According to r2SCAN+U and HSE06, CrMn3O8 (#186) has a highest polar longitudinal frequency of 743 cm-1.
According to r2SCAN+rVV10, ZrSi (010) deposited on Li2CN2 (101) (remark: this method failed a lab check: work of separation) has a work of separation of 0.43 J/m².
At the r2SCAN+rVV10 level, Gd2SbI2 (#164) shows a plasma frequency of 2.81 eV, a rms Fermi velocity of 5.55 ×10⁵ m/s, a resistivity times mean free path of 34.9 ×10⁻¹⁶ Ω m², a lowest plasma frequency of 0.57 eV, a highest plasma frequency of 3.42 eV and a resistivity times mean free path along best axis of 23.6 ×10⁻¹⁶ Ω m².
According to r²SCAN, Al3PdSc6 (#11) has a states at the Fermi level per eV per atom of its element (Sc 3d) of 1.02, a states at the Fermi level per eV per atom of its element (Pd 4d) of 0.34 and a states at the Fermi level per eV per atom of its element (Al 3p) of 0.31.
At the r2SCANh level, ZrBiO4 (#2) shows a magnetic moment of 0.00 μB/atom.
At the r2SCAN+rVV10 level, CrCuTe4 (#10) shows a mean Bader charge (Cu) of 0.20 e, a mean Bader charge (Cr) of 0.98 e and a mean Bader charge (Te) of -0.30 e.
At the r2SCAN and r2SCAN+rVV10 level, WTe2 (#160) (remark: signs depend on the cell's orientation) shows a Pockels coefficient (r33) of 2.01 pm/V, a Pockels coefficient (r22) of 0.45 pm/V, a Pockels coefficient (r51) of 0.18 pm/V and a Pockels coefficient (r13) of 0.08 pm/V.
According to r2SCAN+rVV10, AgSrAs (#194) has a formation energy of -0.92 eV/atom.
At the r²SCAN level, Ba2PO3N (#62) shows an elastic constant (C11) of 149 GPa, an elastic constant (C12) of 57.3 GPa, an elastic constant (C13) of 52.5 GPa, an elastic constant (C22) of 125 GPa, an elastic constant (C23) of 49.2 GPa and an elastic constant (C33) of 128 GPa.
At the HSE level, Hg2Zn4TeSSe4 (C2) (+3.6% shear strain between [100] and [010]) shows a lowest optical phonon at the zone centre (negative if imaginary) of 24.78 cm⁻¹.
At the r²SCAN level, In2SnSiP4 (Fmm2) (at 600 K) shows a median free path (heat carriers) of 61 nm, a median speed (heat carriers) of 2.4 km/s and a median lifetime (heat carriers) of 23 ps.
At the r2SCAN+U level, RbLaPuCl6 (P-31c) shows a magnetic moment of 0.67 μB/atom.
At the r²SCAN level, interstitial O in bixbyite In2O3 shows a metastable transition level above valence band (-1/-2) of 1.44 eV.
According to r2SCAN+rVV10 with HSE06 band edges, the monoclinic HfZrO4 (001) [ferroelectric hafnia (100)]/ZnO (10-10) heterointerface, fit 2 has a valence offset (film less substrate) of -1.18 eV and a conduction offset (film less substrate) of 2.02 eV.
At the r²SCAN level, hcp Ag (#194) (-1% isotropic strain within the (11-20) plane) shows a calculated band gap of 0.00 eV. Experiment gives unstrained Ag (phase not stated) a band gap of 0 eV (a metal, no gap).
According to r2SCAN+rVV10, Fd-3m LiGa(110) on C2/m Al2O3(100) (remark: this method failed a lab check: work of separation) has a work of separation of 0.462 J/m².
According to r²SCAN, delta-YH2 has a plasma energy of 4.7 eV, a root mean square Fermi speed of 0.69 ×10⁶ m/s, a states of both spins at Fermi level of 0.22 per eV per atom, an electron phonon coupling lambda of 0.30, a transport electron phonon coupling of 0.40 and a phonon energy below which half of the transport coupling lies of 20 meV. As measured, YH2 (Fm-3m) has a plasma energy of 4.45 eV (film, ellipsometry).
According to r²SCAN, EuLi2SiS4 (#121) has a mean Bader basin volume (Li) of 3.8 Å³, a mean Bader basin volume (Eu) of 20.6 Å³, a mean Bader basin volume (Si) of 5.5 Å³ and a mean Bader basin volume (S) of 31.6 Å³.
At the PBE0 level, a complex of Si on the Zr site and an O vacancy defect in m-ZrO2 (remark: some electrons of Si_Zr(-2) may be the host's own) shows a binding energy (positive if they attract) (Si_Zr(-2) + v_O(0) → Si_Zr–v_O(-2)) of 0.76 eV.
At the r2SCAN+rVV10 level, cubic La (100) deposited on Rh (100) shows a work of separation of 4.17 J/m², a shortest distance across of 2.60 Å and a contact potential of -2.41 eV.
According to GGA-PBEsol, Rh on the Fe site (next to 8 Fe) in D03 Fe3Si (1 out of 24) has a density of states within about 0.4 eV of the Fermi level of 1.018 states/eV per atom, a spin polarisation near the Fermi level of 21.33 %, a net spin moment of the cell of 33.44 μB and a largest spin moment on one atom of 2.458 μB.
At the r²SCAN level, MgGa2O4 (P4122) shows an electron Frohlich coupling of 1.25, an electron polaron binding of 105 meV, an electron polaron mass of 0.38 m_e, a hole Frohlich coupling of 3.23 and a hole polaron binding of 279 meV.
At the r2SCAN with spin–orbit coupling level, electrons in the conduction band of ZrCuKSe3 (#63) (remark: The undoped crystal's own electrons and holes change the coefficient by 10 μV/K or more up to 10¹⁹ per cm³ at 600 K and up to 10²⁰ at 900 K, and the second set's often at heavier doping and lower temperature too. Those values hang on the gap, and on giving electrons and holes the same relaxation time. r2SCAN usually makes a gap too narrow. HSE06 gives these bands a gap of 0.96 eV) shows a Seebeck coefficient at 300 K (doping 1e+18 per cm³) of -613 μV/K, a Seebeck coefficient at 300 K (doping 1e+19 per cm³) of -416 μV/K, a Seebeck coefficient at 300 K (doping 1e+20 per cm³) of -227 μV/K and a Seebeck coefficient at 300 K (doping 1e+21 per cm³) of -57 μV/K.
According to r2SCAN+D3(BJ), ScPS2Se2 (#5) has an electron effective mass of 0.97 m_e.
At the r2SCAN+rVV10 level, a C9H11ClCuN6(100) slab (#31) (outermost layer H, subsurface H, CN, 2 C, 2 H, N and CuC3N2H3Cl) shows a moment within spheres of topmost atoms (Cu) of 0.66 μB.
At the r2SCAN+rVV10 with HSE06 band edges level, a MoB (001) contact on BaSiO3 (001) (remark: this method failed a lab check: a barrier's change between two metals on one substrate) shows an electron barrier of 2.17 eV and a hole barrier of 4.29 eV.
At the r2SCAN+rVV10 level, NbCrSe4S (#11) shows a rms displacement along one axis at 298 K (Cr) of 0.089 Å, a rms displacement along one axis at 298 K (Nb) of 0.078 Å, a rms displacement along one axis at 298 K (Se) of 0.093 Å and a rms displacement along one axis at 298 K (S) of 0.081 Å.
At the r²SCAN level, ordered Ge2.5Si0.5C (#6) shows a formation energy of 0.53 eV/atom.
At the r2SCAN+rVV10 shifted to the HSE06 gap level, C11H11BrO2S (#9) shows a refractive index at long wavelengths of 1.79, an electronic permittivity of 3.21, a refractive index at 589 nm of 1.84, a birefringence at long wavelengths of 0.075, a birefringence at 589 nm of 0.081 and a Abbe number of 22.
At the r2SCAN+rVV10 shifted to the HSE06 gap level, C7H5BrN2S (#2) shows an onset of direct absorption at 1 per μm of 4.60 eV, a calculated onset above band gap of 0.04 eV, an onset of direct absorption at 10 per μm of 4.68 eV, a direct absorption at 589 nm of 0.00 per μm and an efficiency of an ideal solar cell 0.5 μm thick by direct absorption of 0.0 %.
At the r²SCAN level, Sn4Ag4Ni (#187) shows a bulk modulus of 80 GPa.
At the r2SCAN+U and HSE06 level, Cr2YSr3O8 (#1) (remark: signs depend on the cell's orientation) shows a piezoelectric strain coefficient (d31) of 0.4 pC/N, a piezoelectric strain coefficient (d32) of -0.2 pC/N, a piezoelectric strain coefficient (d33) of -0.1 pC/N, a piezoelectric strain coefficient (d34) of -0.4 pC/N, a piezoelectric strain coefficient (d35) of -0.3 pC/N and a piezoelectric strain coefficient (d36) of 0.9 pC/N.